First-principles data

| Crystal | Space group | Case | expt. | Method | Result |
|---|---|---|---|---|---|
| PdPt3Si4 | #2 | - | - | r2SCAN meta-GGA | lattice constant a 6.644 Å; lattice constant b 6.652 Å; lattice constant c 6.965 Å; density 11.13 g/cm³; mean distance to the nearest neighbour 2.421 Å; shortest distance from Pt to its first shell of neighbours 2.406 Å |
| Si3CSn2 | #44 | - | - | r2SCAN meta-GGA | lattice constant a 3.895 Å; lattice constant b 3.770 Å; lattice constant c 16.87 Å; density 4.475 g/cm³; mean distance to the nearest neighbour 2.277 Å; mean distance from C to its 4 nearest neighbours 2.191 Å |
| BaAl2SnO6 | P21/c | at 2.5 GPa | - | r2SCAN meta-GGA | lattice constant a 5.386 Å; lattice constant b 5.122 Å; lattice constant c 10.46 Å; density 5.173 g/cm³; mean distance to the nearest neighbour 1.855 Å; mean distance from the Sn site to its 6 nearest neighbours 2.086 Å |
| hexagonal Ga2S3 | - | gallium-site arsenic (site 1 of 2), 1 of 12 replaced | - | r2SCAN meta-GGA | lattice constant a 6.450 Å; lattice constant c 18.55 Å; mean distance from the doped site to its 4 nearest neighbours 2.452 Å; change in volume per atom 1.210 % |
| CaZrIr2 | #123 | - | - | r2SCAN meta-GGA | lattice constant a 3.239 Å; lattice constant c 7.175 Å; density 11.38 g/cm³; mean distance to the nearest neighbour 2.844 Å; shortest distance between two atoms 2.773 Å |
| InGa3Al2N6 | Pmm2 | - | - | r2SCAN meta-GGA | lattice constant a 3.199 Å; lattice constant b 9.679 Å; lattice constant c 4.518 Å |
| Ag7AsS6 | #198 | - | a = 10.475 Å (diffraction) | revTPSS | lattice constant a 10.394 Å |
| xenotime-type LuPO4 | - | pressure: 6 GPa | LuPO4 (I41/amd) at ambient pressure: density 6.53 g/cm³; LuPO4 (zircon, I41/amd) at ambient pressure: a = 6.798, c = 5.961 Å | r2SCAN meta-GGA | lattice constant a 6.703 Å; lattice constant c 5.915 Å; density 6.747 g/cm³; mean distance to the nearest neighbour 1.647 Å; mean distance from the P site to its 4 nearest neighbours 1.532 Å |
| Pt4Si | #129 | - | - | r2SCAN meta-GGA | lattice constant a 3.951 Å; lattice constant c 9.857 Å; density 17.45 g/cm³; mean distance to the nearest neighbour 2.499 Å; shortest distance between two atoms 2.412 Å |
| Pd2MnSn | Fm-3m | - | a = 6.383 Å (L2_1) | optB86b-vdW | lattice constant a 6.368 Å |
| SrCu2O2 | #141 | - | a = 5.48, c = 9.82 Å | r²SCAN+D3 | lattice constant a 5.406 Å; lattice constant c 9.793 Å |
| Cd2HgS2Te | #44 | - | - | HSE06 hybrid DFT | lattice constant a 4.334 Å; lattice constant b 12.98 Å; lattice constant c 6.091 Å; density 5.983 g/cm³; mean distance to the nearest neighbour 2.599 Å; shortest distance from Hg to its first shell of neighbours 2.583 Å |
| Cs2GeF2Cl4 | I4/mmm | - | - | r2SCAN meta-GGA | lattice constant a 7.055 Å; lattice constant c 10.29 Å; density 3.361 g/cm³; mean distance to the nearest neighbour 2.425 Å; shortest distance from F to its first shell of neighbours 1.801 Å; longest distance from F to its first shell of neighbours 1.801 Å |
| YPd2In | P63/mmc | at 9 GPa | - | r2SCAN meta-GGA | lattice constant a 4.486 Å; lattice constant c 8.638 Å; density 9.190 g/cm³; mean distance to the nearest neighbour 2.747 Å; mean distance from the In site to its 6 nearest neighbours 2.695 Å |
| kesterite Cu2ZnGeS4 | I-4 | Be substituting for Zn, 1 in 4 | - | r2SCAN meta-GGA | lattice constant a 5.283 Å; lattice constant c 10.42 Å; mean distance from the doped site to its 4 nearest neighbours 2.146 Å; change in volume per atom -1.894 % |
| KMgCuSe2 | #13 | pressure: 6 GPa | - | r2SCAN meta-GGA | lattice constant a 7.381 Å; lattice constant b 5.491 Å; lattice constant c 5.898 Å; density 4.321 g/cm³; mean distance to the nearest neighbour 2.492 Å; shortest distance from Mg to its first shell of neighbours 2.541 Å |